Calculated properties

Compound & Symmetry & Theory & Result & experiment \\
\hline
B2 PdIn & - & DFT-r2SCAN & modulus of rigidity (G) 35 GPa; E-modulus 97 GPa & - \\
lithium antimonide (LiSb$_2$) & Fm$\bar{3}$m & r2SCAN+rVV10 & modulus of rigidity (G) 14 GPa; E-modulus 38 GPa & - \\
intermetallic Sr$_2$RhPtSn$_4$ & Amm2 & DFT-r2SCAN & modulus of rigidity (G) 28.5 GPa; E-modulus 74.2 GPa; Poisson's ratio σ 0.30; density 7.92 g/cm^3; bulk modulus under hydrostatic loading 58.1 GPa; universal elastic anisotropy index 1.1 & - \\
intermetallic AgZn$_3$ & P6$_3$/mmc & DFT-r2SCAN & modulus of rigidity (G) 43 GPa; E-modulus 113 GPa & - \\
intermetallic Nd$_2$Co$_3$Al$_9$ & Cmcm & DFT-r2SCAN & modulus of rigidity (G) 78 GPa; E-modulus 191 GPa & - \\
Ga$_3$SiCN$_3$ & P3m1 & DFT-r2SCAN & modulus of rigidity (G) 132 GPa; E-modulus 325 GPa & - \\
Ca$_6$AsP$_2$I$_3$ & C2/m & r2SCAN+rVV10 & modulus of rigidity (G) 24.4 GPa; E-modulus 60.0 GPa; Poisson's ratio σ 0.23; density 3.54 g/cm^3; bulk modulus under hydrostatic loading 36.9 GPa; universal elastic anisotropy index 0.21 & - \\
intermetallic Sr$_3$Ag$_2$In$_4$ & C2/m & DFT-r2SCAN & modulus of rigidity (G) 24.7 GPa; E-modulus 61.7 GPa; Poisson's ratio σ 0.25; density 6.06 g/cm^3; bulk modulus under hydrostatic loading 38.6 GPa; universal elastic anisotropy index 0.35 & - \\
α-Bi$_2$O$_3$ & - & DFT-r2SCAN & modulus of rigidity (G) 30.4 GPa; E-modulus 76.9 GPa; Poisson's ratio σ 0.26; density 9.27 g/cm^3; bulk modulus under hydrostatic loading 49.4 GPa; universal elastic anisotropy index 1.3 & density = 9.371 g/cm³ (α (bismite), 298 K, X-ray density), bulk modulus = 85.4 GPa (alpha, monoclinic, powder, 300 K, high-pressure synchrotron XRD); Bi2O3 (β (tetragonal)): Young's modulus = 90 GPa (490 nm film on fused quartz, (021) oriented, nanoindentation) \\
magnesium nickel arsenide (MgNi$_7$As$_2$) & I4/mmm & DFT-r2SCAN & modulus of rigidity (G) 59.1 GPa; E-modulus 158 GPa; Poisson's ratio σ 0.34; density 7.71 g/cm^3; bulk modulus under hydrostatic loading 161 GPa; universal elastic anisotropy index 0.71 & - \\
Hf3Co & Cmcm & DFT-r2SCAN & modulus of rigidity (G) 40.3 GPa; E-modulus 108 GPa; Poisson's ratio σ 0.35; density 12.9 g/cm^3; bulk modulus under hydrostatic loading 117 GPa; universal elastic anisotropy index 1.3 & - \\
intermetallic CoNi$_2$Cu$_2$ & R$\bar{3}$m & DFT-r2SCAN & modulus of rigidity (G) 79 GPa; E-modulus 209 GPa & - \\
intermetallic TaRh$_6$Zn$_5$ & Cmmm & DFT-r2SCAN & modulus of rigidity (G) 83.8 GPa; E-modulus 221 GPa; Poisson's ratio σ 0.32; density 11.4 g/cm^3; bulk modulus under hydrostatic loading 206 GPa; universal elastic anisotropy index 0.47 & - \\
CaLaPd2Pt6B2 & P6/mmm & DFT-r2SCAN & modulus of rigidity (G) 70.3 GPa; E-modulus 186 GPa; Poisson's ratio σ 0.32; density 13.4 g/cm^3; bulk modulus under hydrostatic loading 176 GPa; universal elastic anisotropy index 0.34 & - \\
intermetallic AgZn$_6$Ga$_2$ & Immm & DFT-r2SCAN & modulus of rigidity (G) 36.1 GPa; E-modulus 93.4 GPa; Poisson's ratio σ 0.29; density 7.21 g/cm^3; bulk modulus under hydrostatic loading 69.6 GPa; universal elastic anisotropy index 1.8 & - \\
MgIn2Se4 & P-42m & r2SCAN+rVV10 & modulus of rigidity (G) 17.7 GPa; E-modulus 45.9 GPa; Poisson's ratio σ 0.29; density 4.81 g/cm^3; bulk modulus under hydrostatic loading 36.6 GPa; universal elastic anisotropy index 1.5 & - \\
silver copper fluoride (AgCu$_2$F$_6$) & C2/m & DFT-r2SCAN & modulus of rigidity (G) 18.1 GPa; E-modulus 49.9 GPa; Poisson's ratio σ 0.38; density 5.05 g/cm^3; bulk modulus under hydrostatic loading 61.4 GPa; universal elastic anisotropy index 1.1 & - \\
barium strontium silicide (BaSrSi$_4$) & Pnma & r2SCAN+rVV10 & modulus of rigidity (G) 26 GPa; E-modulus 63 GPa & - \\
intermetallic Ba$_2$Mg$_3$Zn & R$\bar{3}$m & DFT-r2SCAN & modulus of rigidity (G) 11.1 GPa; E-modulus 28.9 GPa; Poisson's ratio σ 0.30; density 3.61 g/cm^3; bulk modulus under hydrostatic loading 24.2 GPa; universal elastic anisotropy index 0.08 & - \\
Sc$_5$AsTe$_5$ & C2/m & r2SCAN+rVV10 & modulus of rigidity (G) 40.4 GPa; E-modulus 99.3 GPa; Poisson's ratio σ 0.23; density 5.44 g/cm^3; bulk modulus under hydrostatic loading 60.7 GPa; universal elastic anisotropy index 0.62 & - \\
manganese boride (MnB$_4$) & Pnnm & DFT-r2SCAN & modulus of rigidity (G) 264 GPa; E-modulus 602 GPa & - \\
C$_{17}$H$_{15}$BrO & C2 & r2SCAN+rVV10 & modulus of rigidity (G) 5.1 GPa; E-modulus 13.3 GPa; Poisson's ratio σ 0.31; density 1.58 g/cm^3; bulk modulus under hydrostatic loading 11.6 GPa; universal elastic anisotropy index 2.0 & - \\
intermetallic Hf$_2$Pd$_9$Sn & P4/mmm & DFT-r2SCAN & modulus of rigidity (G) 82.5 GPa; E-modulus 215 GPa; Poisson's ratio σ 0.30; density 12.5 g/cm^3; bulk modulus under hydrostatic loading 184 GPa; universal elastic anisotropy index 0.26 & - \\
lanthanum tin telluride (LaSnTe$_3$) & C2/m & r2SCAN+rVV10 & modulus of rigidity (G) 9.6 GPa; E-modulus 26.4 GPa; Poisson's ratio σ 0.37; density 5.99 g/cm^3; bulk modulus under hydrostatic loading 33.7 GPa; universal elastic anisotropy index 8.4 & - \\